According to r2SCAN0, Sn$_{\mathrm{Si}}$ (site 2 of 3) in Si$_{6}$CGe$_{5}$ (C2, no. 5) (1 in 24) has a computed maximum gap around the Fermi energy of 1.445 eV and a computed HOMO-LUMO gap of 1.445 eV.
At the DFT (r2SCAN) level, GaCoGe (Pnma, no. 62) shows a Re ε$_{r}$ at 633 nm wavelength of 4.4 and an ε$_{2}$ at 633 nm of 17.
At the DFT (r2SCAN) level, Al$_{\mathrm{i}}$[0] in AlAg$_{7}$ (Fm$\bar{3}$m, no. 225) (32-atom cell, Al-rich) shows an E$_{f}$ of 1.77 eV.
According to DFT (r2SCAN), MgCdSn2As4 (I-4) has a slope of E$_{g}$(T) at room temperature of -0.32 meV/K, a zero-point motion correction to the bandgap of -46 meV, an E$_{g}$(300 K) − E$_{g}$(static lattice) of -115 meV, a ΔE$_{g}$ (0 K → 300 K) of -69 meV and a Tr(ε$_{∞}$)/3 of 11.50.
At the hybrid DFT (HSE06) level, AlYO$_{3}$ (Pmc2$_{1}$, no. 26) shows a computed lowest direct bandgap of 6.108 eV.
At the DFT (r2SCAN) level, Rh$_{4}$SiSb$_{3}$ (Pm, no. 6) shows a density of states at the Fermi level of 0.34 per eV per atom.
At the DFT (r2SCAN) level, Zr2PtGa2 (C2/m) shows a mean imaginary dielectric constant ε₂ due to interband transitions at wavelengths of 800 to 2500 nm of 36.
At the DFT (r2SCAN) level, RhNb$_{2}$Ti$_{2}$ (I4/mmm, no. 139) shows an interband contribution to ε$_{2}$ at 3 eV of 17 and an interband contribution to ε$_{2}$ at 5 eV of 11.
Experiment gives SiO2 (C2/c) a longitudinal speed of sound of 8.19 km/s (Voigt-Reuss-Hill average of measured elastic constants), a transverse speed of sound of 4.6 km/s (coesite, 298 K), a mean speed of sound of 5.042 km/s (measured elastic constants) and a Debye temperature of 676 K (coesite, 298 K, from elastic constants, sound velocities). At the DFT (r2SCAN) level, coesite (SiO2) (C2/c) shows a bulk-to-shear modulus ratio of 1.69, a longitudinal elastic wave velocity (v$_{l}$) of 8.06 km s⁻¹, a transverse speed of sound of 4.64 km s⁻¹, an average sound velocity of 5.15 km s⁻¹, a Debye temperature of 680 K and a minimum lattice thermal conductivity of 1.9 W/mK.
According to DFT (r2SCAN), GaIn$_{2}$La$_{5}$ (Pbam, no. 55) has a 5p orbital population per In atom (occupied states) of 2.1, a mean energy of the filled indium 5p states measured from the Fermi level of -1.15 eV, a 4s orbital population per Ga atom (occupied states) of 1.2, a mean energy of the filled gallium 4s states measured from the Fermi level of -5.89 eV, a 4p orbital population per Ga atom (occupied states) of 2.0 and a mean energy of the filled gallium 4p states measured from the Fermi level of -1.39 eV.
In experiments on FeLiPO4 (Pnma), a = 10.336, b = 6.007, c = 4.695 Å (powder X-ray diffraction, on the paper's own axes). At the r2SCAN+rVV10 level, olivine FeLiPO$_{4}$ shows a unit-cell parameter a of 10.220 Å, a b of 5.972 Å and a unit-cell parameter c of 4.655 Å.
According to optB88-vdW, RuPt (P4/mmm) has a density of states N(E) averaged over approximately E$_{F}$ ± 0.4 eV of 1.321 states/eV per atom.
At the hybrid DFT (HSE06) level, RbNiRhBr6 (P312) shows a computed min. direct gap of 3.09 eV.
According to DFT (r2SCAN), Zn$_{3}$Hf$_{5}$ (P4/mmm, no. 123) (-2% biaxial strain in the (001) plane) (remark: doubtful) has a strain energy per atom of 5.859 meV per atom.
At the DFT (r2SCAN) level, the 99Ru Mössbauer spectrum of Mo2RuB2 (Pnnm) shows a Ru isomer shift relative to Ru metal of -0.14 mm/s, a signed quadrupole coupling constant (QCC) of Ru of 0.50 mm/s, a V$_{zz}$ at the Ru nucleus of 6.47 ×10²¹ V/m² and an EFG asymmetry parameter η at the Ru site of 0.42.
According to r2SCAN+rVV10 and r2SCAN, TeSe (P1, no. 1) (remark: signs depend on the cell's orientation) has a piezoelectric tensor component e$_{21}$ of 0.12 C m⁻², a piezoelectric tensor component e$_{22}$ of 0.41 C m⁻², a piezoelectric tensor component e$_{23}$ of 0.16 C m⁻², a piezoelectric tensor component e$_{24}$ of -0.08 C m⁻², a piezoelectric tensor component e$_{25}$ of 0.04 C m⁻² and a piezoelectric tensor component e$_{26}$ of 0.62 C m⁻².